Simulation summary

Task: estimate the r²SCAN result for cubic GaCoFeSi (#216).
Answer: ΔE_hull 139 meV per atom, atomization energy per atom 4.39 eV per atom, DOS at the Fermi level 0.21 per eV per atom, bare Sommerfeld coefficient 1.92 mJ/(mol K²) and mass density 8.02 g/cm³

Q: What does r²SCAN give for MgZnPdO4 (Imma)?
A: The constant-volume heat capacity at 50 K is 13.3 J/(mol K), the constant-volume heat capacity at 100 K is 42.0 J/(mol K), the constant-volume heat capacity at 200 K is 95.9 J/(mol K), the constant-volume heat capacity at 298 K is 128.1 J/(mol K), the constant-volume heat capacity at 600 K is 160.3 J/(mol K) and the constant-volume heat capacity at 1000 K is 169.4 J/(mol K).

Q: What does PBEsol+DMFT give for monoclinic Al5Zn2Ti (#12)?
A: The γ is 6.272 mJ/(mol K²).

Q: What does r²SCAN give for monoclinic Mo5Ta (#12)?
A: The ΔE_hull is 1 meV per atom, the atomization energy per atom is 6.11 eV per atom, the DOS at the Fermi level is 0.48 per eV per atom, the bare Sommerfeld coefficient is 6.72 mJ/(mol K²), the mass density is 11.45 g/cm³ and the formation energy per atom including spin-orbit coupling is -0.097 eV per atom.

In the lab, Y2CoIn8 (P4/mmm) shows a Sommerfeld coefficient of 12 mJ/(mol K²) (on a polycrystal).
Q: What does r²SCAN give for Y2CoIn8 (P4/mmm)?
A: The ΔE_hull is 0.0 meV per atom, the atomization energy per atom is 3.31 eV per atom, the DOS at the Fermi level is 0.37 per eV per atom, the bare Sommerfeld coefficient is 9.6 mJ/(mol K²) and the mass density is 7.61 g/cm³.

Q: What does r²SCAN give for rhombohedral MgSi2 (#166)?
A: The ΔE_hull is 133 meV per atom, the atomization energy per atom is 3.65 eV per atom, the DOS at the Fermi level is 0.24 per eV per atom, the bare Sommerfeld coefficient is 1.71 mJ/(mol K²) and the mass density is 2.33 g/cm³.

Task: estimate the r²SCAN result for orthorhombic Pt7Pd3Mn2 (#69).
Answer: ΔE_hull 36 meV per atom, atomization energy per atom 5.19 eV per atom, DOS at the Fermi level 1.06 per eV per atom, bare Sommerfeld coefficient 30.0 mJ/(mol K²), mass density 16.53 g/cm³ and formation energy per atom including spin-orbit coupling -0.307 eV per atom

Experimentally, AlPO4 (berlinite (α)) has a heat capacity of 93.18 J/(mol K).
Task: estimate the r²SCAN result for alpha-cristobalite AlPO4.
Answer: constant-volume heat capacity at 50 K 15.6 J/(mol K), constant-volume heat capacity at 100 K 35.4 J/(mol K), constant-volume heat capacity at 200 K 67.8 J/(mol K), constant-volume heat capacity at 298 K 90.0 J/(mol K), constant-volume heat capacity at 600 K 124.8 J/(mol K) and constant-volume heat capacity at 1000 K 139.2 J/(mol K)

Q: What does r²SCAN give for orthorhombic CuPtYCa (#38)?
A: The ΔE_hull is 44 meV per atom, the atomization energy per atom is 4.65 eV per atom, the DOS at the Fermi level is 0.69 per eV per atom, the bare Sommerfeld coefficient is 6.48 mJ/(mol K²), the mass density is 7.17 g/cm³ and the formation energy per atom including spin-orbit coupling is -0.689 eV per atom.

Q: What does PET-OMAD-S (machine-learned potential) give for hexagonal BaSb (#187)?
A: The entropy at 298.15 K is 100.52 J/(mol K).

Task: estimate the r²SCAN result for anti-ThCr2Si2-type BiDy2O2 (remark: 4f levels left out).
Answer: ΔE_hull 0.0 meV per atom, DOS at the Fermi level 0.12 per eV per atom, bare Sommerfeld coefficient 1.35 mJ/(mol K²), mass density 9.39 g/cm³ and formation energy per atom including spin-orbit coupling -2.975 eV per atom

Q: What does r²SCAN give for orthorhombic Cu5Pd5Y2 (#47)?
A: The ΔE_hull is 38 meV per atom, the atomization energy per atom is 4.52 eV per atom, the DOS at the Fermi level is 0.27 per eV per atom, the bare Sommerfeld coefficient is 7.6 mJ/(mol K²) and the mass density is 8.86 g/cm³.

Task: estimate the r²SCAN result for FeCo6 (R-3m).
Answer: ΔE_hull 10 meV per atom, atomization energy per atom 4.77 eV per atom, DOS at the Fermi level 0.90 per eV per atom, bare Sommerfeld coefficient 14.91 mJ/(mol K²) and mass density 8.76 g/cm³

Q: What does r2SCAN+rVV10 give for rhombohedral OsCu2Br6 (#148)?
A: The ΔE_hull is 68 meV per atom, the atomization energy per atom is 3.13 eV per atom, the DOS at the Fermi level is 0.17 per eV per atom, the bare Sommerfeld coefficient is 3.69 mJ/(mol K²), the mass density is 6.00 g/cm³ and the formation energy per atom including spin-orbit coupling is -0.280 eV per atom.

Task: estimate the r2SCAN+U result for rhombohedral VCrF6 (#148).
Answer: constant-volume heat capacity at 50 K 20.0 J/(mol K), constant-volume heat capacity at 100 K 65.6 J/(mol K), constant-volume heat capacity at 200 K 129.6 J/(mol K), constant-volume heat capacity at 298 K 160.0 J/(mol K), constant-volume heat capacity at 600 K 188.0 J/(mol K) and constant-volume heat capacity at 1000 K 195.2 J/(mol K)

Task: estimate the r²SCAN result for tetragonal AuPt6V (#123).
Answer: ΔE_hull 17 meV per atom, atomization energy per atom 5.56 eV per atom, DOS at the Fermi level 1.05 per eV per atom, bare Sommerfeld coefficient 19.76 mJ/(mol K²), mass density 19.33 g/cm³ and formation energy per atom including spin-orbit coupling -0.273 eV per atom